DFT results

Task: estimate the r2SCAN with HSE06 band edges result for Si on Ga's site in CaGa2S4 [Fddd] (site 32h at 0.12 0.26 0.75, in the growth that favours it most).
Answer: ΔE<sub>f</sub>(q = +1) with the Fermi energy at the VBM -1.69 eV and ΔE<sub>f</sub>(q = -1) with the Fermi energy at the VBM 4.86 eV

Q: What does r2SCAN give for Co<sub>4</sub>Ta<sub>4</sub>Si<sub>7</sub> [I4/mmm] (remark: the magnetic order is undecided)?
A: The net magnetization is 0.00 μB per atom.

Task: estimate the r2SCAN result for CaSF [Cmce].
Answer: average volume of calcium atoms by Bader partitioning 12.3 Å³, average volume of sulfur atoms by Bader partitioning 24.5 Å³ and average volume of fluorine atoms by Bader partitioning 14.8 Å³

Q: What does r2SCAN give for PdNa<sub>2</sub>F<sub>5</sub> [C2/m]?
A: The distance to the convex hull is 10 meV per atom, the E<sub>coh</sub> per atom is 3.61 eV/atom and the ρ<sub>calc</sub> is 3.48 g/cm3.

Task: estimate the r2SCAN result for NiCr5S8 [P-1].
Answer: C<sub>11</sub> 133 GPa, C<sub>12</sub> 47.8 GPa, C<sub>13</sub> 47.4 GPa, C<sub>22</sub> 164 GPa, C<sub>23</sub> 53.6 GPa and C<sub>33</sub> 167 GPa

Q: What does PBEsol+DMFT at 600 K with a fixed double counting give for HfTi2O [Cmmm]?
A: The magnetic-ion PDOS normalized to the total DOS at the poorer DMFT gap edge (0 when the gap is absent or determined by a wide band) is 0.00 %.

Task: estimate the r2SCAN result for Co<sub>5</sub>Mn<sub>3</sub> [Cmmm].
Answer: shear modulus of elasticity 115 GPa, Young's modulus (Y) 288 GPa, Poisson's ratio 0.25, ρ<sub>calc</sub> 8.22 g/cm3, hydrostatic bulk modulus 193 GPa and universal anisotropy index (5G_V/G<sub>R</sub> + K<sub>V</sub>/K<sub>R</sub> − 6) 0.33

Task: estimate the r2SCAN+U result for CrVP<sub>2</sub>O<sub>8</sub>F<sub>2</sub> [P-1].
Answer: C<sub>45</sub> 28.0 GPa, C<sub>46</sub> -9.7 GPa and C<sub>56</sub> -2.3 GPa

Task: estimate the r2SCAN result for Bi4V2O11 [Cm].
Answer: hydrostatic bulk modulus 49.1 GPa

Q: What does r2SCAN+U give for Al<sub>3</sub>MnMgLi<sub>3</sub>O<sub>8</sub> [R-3m]?
A: The site magnetic moment (max.) is 4.17 μB, the saturation magnetisation μ_0M_s is 0.00 T and the energy by which FM order is favored over the best competing order is -4 meV per magnetic atom.

Q: What does r2SCAN give for FePd<sub>2</sub>Ni [P4/mmm] (ε<sub>biax</sub> = +1% in the (001) plane)?
A: The density of electronic states g(E) within roughly 0.2 eV on either side of the Fermi level is 0.638 states/eV per atom, the ⟨v<sub>F</sub>⟩ is 3.423 10⁵ m/s, the degree of spin polarisation around E<sub>F</sub> is -63.07 %, the highest spin moment of any atom is 3.499 μB, the m<sub>L</sub> (most magnetic element) is 0.054 μB and the strain energy per atom is 1.474 meV per atom.

Q: What does rVV10 give for SnZrTiS<sub>6</sub> [Cm] (ε<sub>biax</sub> = +1.6% in the (001) plane)?
A: The lowest zone-centre optic mode frequency (negative when imaginary) is -78.13 cm-1.

Q: What does r2SCAN give for the (10-10) surface plane of FeZr<sub>6</sub>Te<sub>2</sub> [P-62m]?
A: The surface energy γ is 1.13 J m-2.

Q: What does r2SCAN give for Pd<sub>2</sub>ScLaGe<sub>2</sub> [P-3m1]?
A: The lightness (L*) is 70, the a* coordinate in CIELAB color space is 1, the color parameter b* is -4 and the chroma (C*<sub>ab</sub>) is 4.

Q: What does r2SCAN+rVV10 give for Hg<sub>5</sub>TeSe<sub>4</sub> [P3m1]?
A: The ΔH<sub>f</sub> is -0.20 eV/atom.

Q: What does HSE06 give for PdCs<sub>2</sub>F<sub>6</sub> [P-3m1]?
A: The atomic volume is 19.5 A^3/atom.
Measurements on PdCs2F6 (Fm-3m) find a volume of 20.25 Å³/atom (diffraction).

Q: What does r2SCAN+rVV10 give for amorphous In<sub>14</sub>Sb<sub>10</sub>Te<sub>76</sub> (remark: a learned potential made the glass)?
A: The density d is 5.80 g/cm3.

Q: What does r2SCAN with spin–orbit coupling give for n-type carriers in RbC<sub>4</sub>N<sub>5</sub> [P2<sub>1</sub>/c] (remark: The electrons are so heavy that they may hop rather than move in bands, which the calculation assumes)?
A: The Seebeck coefficient at 900 K and a carrier concentration of 1e+18 cm⁻³ is -760 uV/K, the Seebeck coefficient at 900 K and a carrier concentration of 1e+19 cm⁻³ is -561 uV/K, the Seebeck coefficient at 900 K and a carrier concentration of 1e+20 cm⁻³ is -362 uV/K and the Seebeck coefficient at 900 K and a carrier concentration of 1e+21 cm⁻³ is -159 uV/K.

Task: estimate the r2SCAN+rVV10 result for the (010) surface plane of Sr<sub>2</sub>Sn(Se<sub>4</sub>)(OH)<sub>6</sub>·6H<sub>2</sub>O [P-1] (top layer H, then a half layer of O and H).
Answer: isotropic part of the surface stress tensor (positive for tension) 0.2 N/m

Task: estimate the r2SCAN result for Hf<sub>6</sub>N<sub>2</sub>O [P-31m] (at 5 gigapascals).
Answer: atomic volume 14.9 A^3/atom

Task: estimate the r2SCAN result for IrMgSr<sub>3</sub>O<sub>6</sub> [R-3c] (temperature: 600 K).
Answer: median free path of the heat carriers 7.2 nm, median velocity of the phonons responsible for heat conduction 2.9 km s⁻¹ and κ-weighted median phonon relaxation time 2.2 ps

Task: estimate the r2SCAN result for the (0001) surface of YbRu3B2 [P6/mmm] (ending in half a plane of YbB2 over 3 Ru).
Answer: E<sub>vac</sub> − E<sub>F</sub> 3.52 eV

Task: estimate the HSE06+D3 result for 3R-In<sub>2</sub>ZnS<sub>4</sub> (under biaxial strain of +1.5% in the (0001) plane, other dimensions fixed).
Answer: calculated smallest valence-to-conduction band gap at the same k-point 1.178 eV
Experimentally, unstrained In2ZnS4 (R3m) has a band gap of 2.86 eV (single crystal, optical absorption at room temperature).

Task: estimate the HSE06 with spin–orbit coupling result for Ge0.9375Sn0.0625/ZnSe on Ge0.9375Sn0.0625(110).
Answer: valence band lineup (first layer measured from the second layer) 1.596 eV, calculated band gap E<sub>g</sub> of the first layer 0.482 eV and calculated band gap E<sub>g</sub> of the second layer 2.219 eV